In<sub>6</sub>PSb<sub>5</sub> in Pmm2, orthorhombic was studied in mBEEF (remark: doubtful: it includes the strain energy of another functional's geometry), where its formation energy equals -0.19 eV/atom.
Within r2SCAN+D3(BJ), C<sub>18</sub>H<sub>12</sub>N<sub>2</sub>S<sub>2</sub> in C2, monoclinic is found to have a formation energy of 0.01 eV/atom.
Au<sub>3</sub>Co<sub>2</sub>NiO<sub>6</sub> in C2/m, monoclinic was studied in AM05 (remark: not the ground state; doubtful: it includes the strain energy of another functional's geometry), where its formation energy equals -0.63 eV/atom.
MnP-type platinum monosilicide was studied in HSE06, corrected for spin-orbit coupling, where its formation energy equals -0.76 eV/atom. Experiment gives it a formation enthalpy of -120 kJ/mol, or -0.62 eV/atom (298.15 K).
Within PBEsol, ZrPd2Sb in P63/mmc is found to have a formation energy of -0.73 eV/atom.
A random substitutional alloy of Cr<sub>x</sub>Mn<sub>1−x</sub>Au<sub>4</sub> (x = 0.25) in I4/m, tetragonal was studied in r2SCAN, where its formation energy equals -0.17 eV/atom.
Within r2SCAN, BaCaCo<sub>2</sub>O<sub>8</sub> in C2, monoclinic is found to have a formation energy of -1.61 eV/atom.
Within r2SCAN+rVV10, Ba<sub>2</sub>AuGaP in P2<sub>1</sub>/m, monoclinic is found to have a formation energy of -0.90 eV/atom.
Within HSE06, ZrTiN<sub>2</sub> in C2, monoclinic (remark: doubtful: it includes the strain energy of another functional's geometry) is found to have a formation energy of -1.77 eV/atom.
Within r2SCAN, LaPd<sub>2</sub>Al<sub>2</sub> in I4/mmm, tetragonal is found to have a formation energy of -0.87 eV/atom.
Within r2SCAN, Ti4Mn2InAl in P-4m2 is found to have a formation energy of -0.31 eV/atom.
Within r2SCAN+rVV10, Hg4CdS5 in P3m1 is found to have a formation energy of -0.31 eV/atom.